Cu3NbSe4 (P-43m, Z = 1, powder XRD) by measurement -> unit cell volume 180.8 Å³, or 22.61 Å³ per atom
SrTaO2N (alloy, I4/mcm, Z = 4) by measurement -> unit cell volume 262 Å³, or 13.10 Å³ per atom
KNaSnF6 (Pna21, 36 atoms per cell, diffraction) by measurement -> unit cell volume 575.3 Å³, or 15.98 Å³ per atom
FeH (hcp Fe sublattice, P63/mmc, 4 atoms per cell, 80 K, hydrogen-deficient, H/Fe 0.65 to 0.81, quenched from high pressure, X-ray diffraction) by measurement -> unit cell volume 27.37 Å³, or 6.84 Å³ per atom
ReH4NO4 (I41/a, Z = 4, 140 K, diffraction) by measurement -> unit cell volume 448.6 Å³, or 11.21 Å³ per atom
C4H4NO (P-1, 40 atoms per cell, 90 K, diffraction) by measurement -> unit cell volume 363 Å³, or 9.07 Å³ per atom
CsPbCl3 (perovskite, Pm-3m, 5 atoms per cell, high-temperature form, above 47 C) by measurement -> unit cell volume 176.1 Å³, or 35.22 Å³ per atom
CuHf2 (C11b, I4/mmm, 6 atoms per cell) by measurement -> unit cell volume 111.7 Å³, or 18.61 Å³ per atom
BaErAgS3 (C2/m, 24 atoms per cell, diffraction) by measurement -> unit cell volume 576.5 Å³, or 24.02 Å³ per atom
SnH2CPO3 (P21/c, 32 atoms per cell, 293 K, diffraction) by measurement -> unit cell volume 398.1 Å³, or 12.44 Å³ per atom
K4GeP4S12 (C2/c, Z = 4, 293 K, diffraction) by measurement -> unit cell volume 2176 Å³, or 25.91 Å³ per atom
CoCl2 (CdCl2 type, R-3m, hexagonal axes, 9 atoms per cell, 298 K) by measurement -> unit cell volume 190.3 Å³, or 21.15 Å³ per atom
Ti5Ga4 (P63/mcm, Z = 2, diffraction) by measurement -> unit cell volume 291.8 Å³, or 16.21 Å³ per atom
CsUF6 (rhombohedral, R-3, hexagonal axes, 24 atoms per cell) by measurement -> unit cell volume 469.7 Å³, or 19.57 Å³ per atom
KH3C3O3 (P21/c, 40 atoms per cell, diffraction) by measurement -> unit cell volume 514.6 Å³, or 12.86 Å³ per atom
ZnGa2Te4 (defect chalcopyrite, I-4, Z = 2, 298 K, structure uncertain) by measurement -> unit cell volume 418.4 Å³, or 29.89 Å³ per atom